Within DFT (r2SCAN), orthorhombic CsAgS (Cmcm) is found to have an electronic band gap at the r2SCAN level without SOC of 2.36 eV. Within DFT (r2SCAN), LiLuOSe (P4/nmm) is found to have an electronic band gap at the r2SCAN level without SOC of 3.03 eV. Within DFT (r2SCAN), BaCuAsS3 (Pbam) is found to have an electronic band gap at the r2SCAN level without SOC of 1.44 eV. Within DFT (r2SCAN), monoclinic SrMgBr4 (P2/m) is found to have an electronic band gap at the r2SCAN level without SOC of 4.38 eV. Within DFT (r2SCAN), monoclinic CsOsC3O3Cl3 (P2_1/c) is found to have an electronic band gap at the r2SCAN level without SOC of 4.16 eV. rhombohedral HfHSeI (R3m) was studied in DFT (r2SCAN), where its electronic band gap at the r2SCAN level without SOC equals 2.07 eV. monoclinic TaOI2Br (C2/m) was studied in DFT (r2SCAN), where its electronic band gap at the r2SCAN level without SOC equals 1.38 eV. Within DFT (r2SCAN), monoclinic C13H13BrN2O2 (P2_1) is found to have an electronic band gap at the r2SCAN level without SOC of 3.62 eV. Within DFT (r2SCAN), monoclinic CsTlSnO3 (C2/c) is found to have an electronic band gap at the r2SCAN level without SOC of 2.42 eV. monoclinic GeHF5 (Cc) was studied in DFT (r2SCAN), where its electronic band gap at the r2SCAN level without SOC equals 6.30 eV. BiInSnO6 (P42nm) was studied in DFT (r2SCAN), where its electronic band gap at the r2SCAN level without SOC equals 0.31 eV. Li2HgPdF8 (Cmmm) was studied in DFT (r2SCAN), where its electronic band gap at the r2SCAN level without SOC equals 1.77 eV. CaPbMgCl6 (P-31c) was studied in DFT (r2SCAN), where its electronic band gap at the r2SCAN level without SOC equals 4.68 eV. Within DFT (r2SCAN), tetragonal Cs2Mg2InCl7 (I4/mmm) is found to have an electronic band gap at the r2SCAN level without SOC of 4.59 eV. rhombohedral BaCd(CO3)2 (R-3) was studied in DFT (r2SCAN), where its electronic band gap at the r2SCAN level without SOC equals 4.18 eV. Within DFT (r2SCAN), Li3BiMg2O6 (C2/m) is found to have an electronic band gap at the r2SCAN level without SOC of 2.78 eV. Within DFT (r2SCAN), orthorhombic K3NaS2 (Ibam) is found to have an electronic band gap at the r2SCAN level without SOC of 2.91 eV. monoclinic WO(Se2O5)(SeO3) (Cc) was studied in DFT (r2SCAN), where its electronic band gap at the r2SCAN level without SOC equals 2.63 eV. tetragonal LaZnPO (P4/nmm) was studied in DFT (r2SCAN), where its electronic band gap at the r2SCAN level without SOC equals 0.91 eV. Experimentally, it has a band gap of 1.5 eV (approximate). rhombohedral CsTl2PBr6 (R3m) was studied in DFT (r2SCAN), where its electronic band gap at the r2SCAN level without SOC equals 2.48 eV. Within DFT (r2SCAN), tetragonal Li5La5Si4N12 (P-4b2) is found to have an electronic band gap at the r2SCAN level without SOC of 2.87 eV. triclinic C14H14N4O6 (P-1) was studied in DFT (r2SCAN), where its electronic band gap at the r2SCAN level without SOC equals 2.22 eV. Within DFT (r2SCAN), rhombohedral TiGeO3 (R-3) is found to have an electronic band gap at the r2SCAN level without SOC of 1.17 eV. Within DFT (r2SCAN), Tl2Ca(CO3)2 (R-3m) is found to have an electronic band gap at the r2SCAN level without SOC of 4.10 eV. monoclinic C8H7ClO3 (P2_1) was studied in DFT (r2SCAN), where its electronic band gap at the r2SCAN level without SOC equals 4.14 eV. Within DFT (r2SCAN), C22H18O8 (P-1) is found to have an electronic band gap at the r2SCAN level without SOC of 2.89 eV. Within DFT (r2SCAN), tetragonal K2AgAlH6 (I4/mmm) is found to have an electronic band gap at the r2SCAN level without SOC of 0.86 eV. Within DFT (r2SCAN), monoclinic Ba2CuGaS4 (P2_1/m) is found to have an electronic band gap at the r2SCAN level without SOC of 1.72 eV. orthorhombic Cs2Pd3S4 (Fmmm) was studied in DFT (r2SCAN), where its electronic band gap at the r2SCAN level without SOC equals 1.51 eV. Within DFT (r2SCAN), vacancy-ordered double perovskite Rb2TeCl6 is found to have an electronic band gap at the r2SCAN level without SOC of 2.67 eV. Measurements on it find an optical gap of 2.38 eV (300 K, diffuse reflectance). tetragonal Rb4AuOBr (I4mm) was studied in DFT (r2SCAN), where its electronic band gap at the r2SCAN level without SOC equals 0.72 eV. Within DFT (r2SCAN), monoclinic Sr3ScP3 (P2_1/c) is found to have an electronic band gap at the r2SCAN level without SOC of 1.90 eV.